* AgCu3 (space group Imma, orthorhombic): r2SCAN volume 13 Å³ per atom
* Sn2ZrF8 (space group C2/m, monoclinic), +2.4% biaxial strain parallel to (001): rVV10 volume 17 Å³ per atom
* strontium aluminate (SrAl2O4) (space group Pnma, orthorhombic): PBEsol volume 10 Å³ per atom [experiment: SrAl2O4 (P21): volume 13.71 Å³/atom (diffraction)]
* Pt10InPb (space group Pmmm): PBEsol volume 16 Å³ per atom